{"compound": "BaCuO2", "space_group": "Cmcm", "method": "hybrid DFT (HSE06)", "formation energy [eV per atom]": -1.70}
{"compound": "Li2CaGe2", "space_group": "I4/mmm", "system": "wavelength: 633, thickness: 10", "method": "PBE, from the optical spectrum", "plasma energy of the free electrons [eV]": 4.11}
{"compound": "W2Mo", "space_group": "P-3m1", "method": "DFT (r2SCAN)", "calculated band gap [eV]": 0.00}
{"compound": "Si: silicon with 1 Pd and 2 H added, and 1 Si removed, in charge state −1, structure 5f0ecc", "method": "PBEsol", "energy from the start [eV]": 0.01}
{"compound": "As2P3Y", "space_group": "P2_1/m", "method": "DFT (r2SCAN)", "volume [Å³ per atom]": 22.1}
{"compound": "SiC", "space_group": "P3m1", "experiment": "SiC (24-layer polytype, R3m): volume 10.37 Å³/atom (diffraction)", "method": "DFT (PBEsol)", "volume [Å³ per atom]": 10.7}
{"compound": "Mg2PoTe", "space_group": "P3m1", "system": "(11-20) face", "method": "r2SCAN+rVV10", "surface energy [J/m²]": 0.39}
{"compound": "OSTh", "space_group": "P4/nmm", "experiment": "bulk modulus 201 GPa", "method": "DFT (r2SCAN)", "bulk modulus [GPa]": 143}
{"compound": "F4K2Pd", "space_group": "P4/mmm", "method": "DFT (PBEsol)", "lowest optical phonon at the zone centre (negative if imaginary) [cm⁻¹]": 101.9}
{"compound": "Br5NaPb2", "space_group": "I4/mcm", "method": "DFT (r2SCAN)", "electronic permittivity by r2SCAN": 4.80}
{"compound": "rock-salt SrO", "space_group": "Fm-3m", "experiment": "longitudinal speed of sound 5.761 km/s (240 K, Hill average of single-crystal elastic constants), transverse speed of sound 3.43 km/s (300 K, Hill average of single-crystal elastic constants), Debye temperature 438.1 K (rock salt, 298 K, from elastic constants, Hill average of single-crystal elastic constants, ultrasonic pulse)", "method": "DFT (LDA)", "longitudinal speed of sound in a polycrystal [km/s]": 6.000, "transverse speed of sound in a polycrystal [km/s]": 3.483, "elastic Debye temperature [K]": 454.3}
{"compound": "Fe2Na3O6Sb", "space_group": "C2/m", "method": "DFT (PBE)", "net magnetic moment [μB per atom]": 0.00}
{"compound": "body-centered cubic V", "system": "(211) face", "experiment": "V (bcc, Im-3m): work function 4.3 eV (photoelectric emission)", "method": "DFT (r2SCAN)", "work function [eV]": 3.93}
{"compound": "CaLi2O4Si", "space_group": "I-42m", "system": "temperature: 300", "method": "Boltzmann equation in r2SCAN", "mean lattice thermal conductivity at 300 K by the Boltzmann equation in r2SCAN [W/(m K)]": 7.84, "lattice thermal conductivity in r2SCAN at 300 K in the worst direction [W/(m K)]": 5.81, "ratio of the lattice thermal conductivity in r2SCAN at 300 K in the best direction to that in the worst": 1.5, "mean width of the phonons, as a share of their frequency, in r2SCAN at 300 K [%]": 1.7, "share of the lattice thermal conductivity that is tunnelling between modes at 300 K by the Boltzmann equation in r2SCAN [%]": 5}
{"compound": "CsFe(CO3)2", "space_group": "R-3", "method": "r2SCAN, for its lowest face", "surface energy [J/m²]": 0.31, "surface ionisation energy of the face [eV]": 6.08}
{"compound": "CrB-type BMo", "method": "DFT (LDA)", "density of states within about 0.2 eV of the Fermi level [states/eV per atom]": 0.445, "mean Fermi velocity [10⁵ m/s]": 5.837}
{"compound": "NWZr", "space_group": "P3m1", "method": "DFT (r2SCAN)", "lowest optical phonon at the zone centre (negative if imaginary) [cm⁻¹]": 124.3, "resistivity from phonons at 300 K (in the basal plane) [μΩ cm]": 27.38, "resistivity from phonons at 300 K (along c) [μΩ cm]": 19.97, "electron-phonon coupling constant λ": 0.554, "electrons' mean free path at 300 K [nm]": 5.578}
{"compound": "double perovskite Ba2NbO6Sc", "method": "DFT (r2SCAN)", "volume [Å³ per atom]": 14.0}
{"compound": "BiCl3", "space_group": "Pnma", "experiment": "BiCl3 (phase not stated): formation enthalpy -379 kJ/mol (298 K)", "method": "r2SCAN+D4", "formation energy [eV per atom]": -1.20}
{"compound": "C2HfTaV", "space_group": "R3m", "method": "DFT (PBE)", "volume [Å³ per atom]": 12.7}
{"compound": "AlGa2In2N5", "space_group": "C222_1", "system": "+1% uniaxial deformation along [010]", "method": "DFT (PBE)", "hole mass (harmonic mean over directions) [m_e]": 0.259, "energy relative to the unstrained cell [meV/atom]": 0.521, "uniaxial stress, positive in tension [GPa]": 1.276}
{"compound": "Be2CoCu", "space_group": "P4/mmm", "method": "linear response in PBEsol", "electron-phonon coupling λ": 0.18}
{"compound": "SrPt3P", "space_group": "P4/nmm", "experiment": "band gap 0 eV (a metal, no gap)", "method": "DFT (r2SCAN)", "calculated band gap [eV]": 0.00}
{"compound": "BaMn2O9P2", "space_group": "C2", "method": "r2SCAN+U", "volume [Å³ per atom]": 13.3}
{"compound": "AuCuIn2", "space_group": "P-3m1", "method": "PET-MAD-S 1.6 (machine-learned potential)", "lowest optical phonon at the zone centre (negative if imaginary) [cm⁻¹]": 79.73}
{"compound": "ordered Hf0.75Ti0.25N", "space_group": "P4/mmm", "method": "PET-OMAD-S (machine-learned potential)", "volume [Å³ per atom]": 10.9}
{"compound": "Ba3GeCl2", "space_group": "Pnma", "method": "HSEsol", "calculated band gap [eV]": 0.43}
{"compound": "Ba2LuNbO6", "space_group": "Fm-3m", "method": "DFT (r2SCAN)", "static dielectric constant": 45.8}
{"compound": "NiPS3", "space_group": "C2/m", "system": "neutral vacant Ni site (VNi), simulation box of 30 atoms", "method": "rVV10", "net spin moment of the cell [μB]": 0.000, "largest spin moment on one atom [μB]": 1.151}
{"compound": "KLuO2", "space_group": "R-3m", "method": "DFT (r2SCAN)", "net magnetic moment [μB per atom]": 0.00}
{"compound": "Hf2CO", "space_group": "R-3m", "method": "DFT (PBEsol)", "elastic constant C13 [GPa]": 146.3, "elastic constant C33 [GPa]": 345.8, "elastic constant C44 [GPa]": 133.0, "Drude plasma energy (mean over directions) [eV]": 6.047, "Drude plasma energy (in the basal plane) [eV]": 6.889, "Drude plasma energy (along c) [eV]": 3.847}
{"compound": "B1 CNb", "system": "2.5 GPa", "experiment": "CNb (Fm-3m) at ambient pressure: volume 11.16 Å³/atom (diffraction)", "method": "MEAM (force field)", "volume [Å³ per atom]": 11.8}